r2SCAN+rVV10 gives amorphous Sb35Ge15Se50 (remark: a learned potential made the glass; this method failed its lab check; its conductivities tend to be low) a thermal conductivity at 300 K from Allen-Feldman theory of 0.161 W/mK and a thermal diffusivity D at T = 300 K of 0.121 mm²/s. r²SCAN gives InBa2SbO6 (Fm-3m) a principal EFG component Vzz at the Ba site of 0.00 ×10²¹ V/m², a principal EFG component Vzz at the In site of 0.00 ×10²¹ V/m², a principal EFG component Vzz at the Sb site of 0.00 ×10²¹ V/m², a principal EFG component Vzz at the O site of 10.9 ×10²¹ V/m², an EFG asymmetry (O) of 0.00 and an unsigned quadrupole coupling constant (QCC) of O of 6.75 MHz. r2SCAN+U gives Ba2NdMoO6 (P-1) an electron effective mass mn* (density of states) of 1.8 m_0, an effective density of states at the conduction band edge at 300 K of 6.2e+19 cm⁻³, a spacing of the two lowest conduction bands in the spin channel of the CBM of 0.18 eV, a hole eff. mass of 4.4 m_0, a density of states effective mass of holes of 6.0 m_0 and an effective DOS Nv (T = 300 K) of 3.7e+20 cm⁻³. HSE06 + spin-orbit coupling gives a GaAsSb (Sb fraction 0.125)/GaAs heterostructure, strained to GaAs (110) a conduction-band offset (GaAs minus GaAs0.875Sb0.125) of 0.006 eV, a valence-band offset (GaAs0.875Sb0.125 minus GaAs) of 0.225 eV, a calculated Eg(GaAs0.875Sb0.125) of 1.073 eV and a calculated Eg(GaAs) of 1.304 eV. OFR2 gives CoSi2 (I4/mcm) an atomic volume of 11.8 Å³ per atom. Experiment gives CoSi2 (Fm-3m) a volume of 12.87 Å³/atom (diffraction). r2SCAN+rVV10 predicts that PaBi2Rb2S6 (C2/m) has a magnetization M of 0.09 μ_B/atom. r2SCAN+rVV10 with HSE06 band edges predicts that a trigonal Li2ZrF6(10-10)/monoclinic HgCdO2(11-1) stack has a valence-band offset (Li2ZrF6 minus HgCdO2) of -4.56 eV and a conduction-band offset (Li2ZrF6 minus HgCdO2) of 2.58 eV. r²SCAN gives LaPtIn (Pnma) an absorption cross section per particle volume (C_abs/V) for a small sphere immersed in water, 400 to 700 nm of 18 μm²/μm³ and an absorption cross section per particle volume (C_abs/V) for a small sphere immersed in water, 700 to 1350 nm of 5.1 μm²/μm³.